First-principles data

In3PAs2 (I-4m2, #119), (100) face, 8.5 Å film by r2SCAN meta-GGA => calculated minimum vertical band gap 1.257 eV; vs experiment: bulk In3PAs2 (alloy, F-43m): band gap 0.7 eV (0 K, transmission edge and photoluminescence)
Pb2Cd2S3Se (R-3m) by r2SCAN meta-GGA => calculated minimum vertical band gap 1.250 eV